Computed values

Compound; Space group; Functional; Result; experimental value
C3Cr2Ge3Mo4; C2/c; DFT (r2SCAN); "largest local spin moment inside an integration sphere 1.99 Bohr magnetons; energy of the lowest competing magnetic order relative to the lowest altermagnetic order -112 meV per magnetic atom"; -
CuMn5Pt6; Immm; DFT (r2SCAN); largest local spin moment inside an integration sphere 4.04 Bohr magnetons; -
Al3Mg2S8Ti; R-3m; DFT (r2SCAN); largest local spin moment inside an integration sphere 0.78 Bohr magnetons; -
HfZrFeSi2; C2/m; DFT (r2SCAN); largest local spin moment inside an integration sphere 1.76 Bohr magnetons; -
GaGe2Sr8; C2/m; DFT (r2SCAN); largest local spin moment inside an integration sphere 0.17 Bohr magnetons; -
PdCrGeO6; P42nm; DFT (r2SCAN); "largest local spin moment inside an integration sphere 1.68 Bohr magnetons; energy of the lowest competing magnetic order relative to the lowest altermagnetic order -8.6 meV per magnetic atom"; -
LuMn2O5; Pbam; r²SCAN+U; "largest local spin moment inside an integration sphere 3.27 Bohr magnetons; energy of the lowest competing magnetic order relative to the lowest altermagnetic order -4.5 meV per magnetic atom"; -
natisite-type lithium vanadyl silicate; -; r²SCAN+U; largest local spin moment inside an integration sphere 0.71 Bohr magnetons; ordered moment 0.55 μB (powder, for V, 1.5 K, polarised neutron diffraction)
MnPRu; P21/c; DFT (r2SCAN); largest local spin moment inside an integration sphere 2.81 Bohr magnetons; -
WFeAl; I4mm; DFT (r2SCAN); largest local spin moment inside an integration sphere 1.70 Bohr magnetons; -
EuPd2Sn2; P4/nmm; DFT (r2SCAN); largest local spin moment inside an integration sphere 6.86 Bohr magnetons; -
GaMnO6Ta; P42nm; r²SCAN+U; "largest local spin moment inside an integration sphere 2.62 Bohr magnetons; energy of the lowest competing magnetic order relative to the lowest altermagnetic order -6.7 meV per magnetic atom"; -
Ta2VB6; P6/mmm; DFT (r2SCAN); largest local spin moment inside an integration sphere 0.43 Bohr magnetons; -
As6CoFe; C2/m; DFT (r2SCAN); "largest local spin moment inside an integration sphere 1.20 Bohr magnetons; energy of the lowest competing magnetic order relative to the lowest altermagnetic order -1.1 meV per magnetic atom"; -
O8RuS2Tl; R-3; DFT (r2SCAN); largest local spin moment inside an integration sphere 0.64 Bohr magnetons; -
CuHgO4Ra2; P4/mmm; r²SCAN+U; largest local spin moment inside an integration sphere 0.56 Bohr magnetons; -
CoTaV; Amm2; DFT (r2SCAN); "largest local spin moment inside an integration sphere 1.41 Bohr magnetons; energy of the lowest competing magnetic order relative to the lowest altermagnetic order -27 meV per magnetic atom"; -
copper oxyselenite; P21/c; r²SCAN+U; "largest local spin moment inside an integration sphere 0.69 Bohr magnetons; mean spin splitting ⟨ΔE_s⟩ of the filled bands (topmost 1 eV) 0.024 eV; average spin splitting within 1 eV above the conduction band minimum 0.013 eV; energy of the lowest competing magnetic order relative to the lowest altermagnetic order 2.1 meV per magnetic atom"; Cu2O(SeO3) (cubic chiral, P213): ordered moment 0.92 μB (for Cu, 20 K, neutron powder diffraction)
Br6CuTc; C2/m; r²SCAN+U+rVV10; largest local spin moment inside an integration sphere 2.08 Bohr magnetons; -
BaCoMoP2; I-4m2; DFT (r2SCAN); largest local spin moment inside an integration sphere 1.21 Bohr magnetons; -
B4CrTh; Pbam; DFT (r2SCAN); "largest local spin moment inside an integration sphere 1.46 Bohr magnetons; mean spin splitting ⟨ΔE_s⟩ of the filled bands (topmost 1 eV) 0.037 eV; average spin splitting within 1 eV above the conduction band minimum 0.037 eV; maximum current spin polarization 9 %; energy of the lowest competing magnetic order relative to the lowest altermagnetic order 1.6 meV per magnetic atom"; -
Br2Gd2Si; P-3m1; r²SCAN+rVV10; largest local spin moment inside an integration sphere 7.04 Bohr magnetons; -
IrO5V; C2/c; DFT (r2SCAN); "largest local spin moment inside an integration sphere 0.29 Bohr magnetons; mean spin splitting ⟨ΔE_s⟩ of the filled bands (topmost 1 eV) 0.030 eV; average spin splitting within 1 eV above the conduction band minimum 0.016 eV; maximum current spin polarization 25 %"; -
Ca2CoAgN; P4/mmm; DFT (r2SCAN); largest local spin moment inside an integration sphere 1.20 Bohr magnetons; -